First-principles data

PET-MAD-S 1.6 (machine-learned potential) gives Ca2ZnC3N6 [C2/m] (at 16 GPa) (remark: without LO-TO splitting) a highest-frequency Γ mode without LO–TO splitting of 2159 1/cm.
HSE06 predicts that BaIrNiCu [R3m] (ε_biax = -0.8% in the (0001) plane) has a lowest q = 0 optical phonon frequency ν_opt (minus sign if imaginary) of 47.87 1/cm.
HSE06 with spin–orbit coupling gives electrons in the conduction band of Ga2GeS [I-42d] a Seebeck coefficient at 300 K and a carrier concentration of 1e+18 cm⁻³ of -201 uV/K, a Seebeck coefficient at 300 K and a carrier concentration of 1e+19 cm⁻³ of -67 uV/K and a Seebeck coefficient at 300 K and a carrier concentration of 1e+20 cm⁻³ of -74 uV/K.
As measured, LiBeAs (P4/nmm) has a density of 3.41 g/cm³ (ZrSiS type, single crystal). r2SCAN predicts that LiBeAs [P4/nmm] has a volumetric mass density of 3.48 g/cc, an energy relative to competing phases of -115 meV atom⁻¹ and a cohesive energy of 3.33 eV atom⁻¹.
r2SCAN predicts that SnP3 [Pmm2] (on the lattice of SnAs3) (remark: doubtful) has a mean carrier speed at the Fermi energy of 4.475 10⁵ m/s.
HSE06 with spin–orbit coupling predicts that Na2PtC2 [P-3m1] has an electrical conductivity per relaxation time σ/τ of the undoped material at 300 K of 2.9e-05 ×10¹⁸ per Ω m s, an electrical conductivity per relaxation time σ/τ of the undoped material at 600 K of 0.037 ×10¹⁸ per Ω m s and an electrical conductivity per relaxation time σ/τ of the undoped material at 900 K of 0.51 ×10¹⁸ per Ω m s.
r²SCAN+rVV10 gives α-W(110) on a tetragonal CdZnTe2(100) [zincblende (110)] substrate (remark: this method failed a lab check: work of separation) an interfacial work of separation of 1.86 J/m².
HSE06 gives the (11-20) surface of KLiMnCl6 [P312] (12.5 Å film) (remark: doubtful: the cell's symmetry or starting geometry may have kept it from a lower structure) a theoretical bandgap of 0.43 eV.
r²SCAN with spin–orbit coupling predicts that Sb2SeS2 [Pnma] (remark: The undoped crystal's own electrons and holes change the coefficient by 10 μV/K or more up to 10¹⁸ per cm³ at 600 K and up to 10¹⁹ at 900 K, and the second set's often at heavier doping and lower temperature too. Those values, of which some even have their sign reversed, hang on the gap, and on giving electrons and holes the same relaxation time. r2SCAN usually makes a gap too narrow. HSE06 gives these bands a gap of 0.73 eV) has a thermoelectric power of the undoped crystal at 300 K with density-of-states scattering of 668 uV/K, a thermoelectric power of the undoped crystal at 600 K with density-of-states scattering of 344 uV/K and a thermoelectric power of the undoped crystal at 900 K with density-of-states scattering of 184 uV/K.
r2SCAN predicts that WPd6Pt [Amm2] has a tungsten 5d occupation number per atom of 4.6, a band center ε_5d − E_F of occupied W states of -3.46 eV, a palladium 4d occupation number per atom of 9.3, a band center ε_4d − E_F of occupied Pd states of -3.01 eV, a platinum 5d occupation number per atom of 8.9 and a band center ε_5d − E_F of occupied Pt states of -3.67 eV.
r2SCAN gives TiPd3In [C2/m] an atomic volume of 16.0 Å³ per atom.
r2SCAN gives TiRuRh6 [P4/mmm] a formation energy per atom of -0.30 eV atom⁻¹.
r2SCAN predicts that Ti5NbSn2 [P-4m2] has an ε_2 at 3 eV excluding the intraband (Drude) term of 15 and an ε_2 at 5 eV excluding the intraband (Drude) term of 7.7.
As measured, unstrained Si (Fd-3m) has a volume of 20.02 Å³/atom (300 K, diffraction). LDA predicts that Si [C2/m] (ε_biax = +1.2% in the (010) plane) has an atomic volume of 20.7 Å³ per atom.
r²SCAN+rVV10 gives Ca4NTe2 [I4/mmm] (remark: metallic, and in good metals electrons carry most of the heat) a bulk-to-shear modulus ratio of 1.96, a longitudinal elastic wave velocity (v_l) of 4.52 km s⁻¹, a shear wave velocity of 2.49 km s⁻¹, a Debye-averaged speed of sound of 2.78 km s⁻¹, a Debye temperature T_D of 281 K and a κ_L,min of 0.61 W m⁻¹ K⁻¹.
PBEsol gives Re2CoGaGe4 [Pnn2] a theoretical bandgap of 0.00 eV.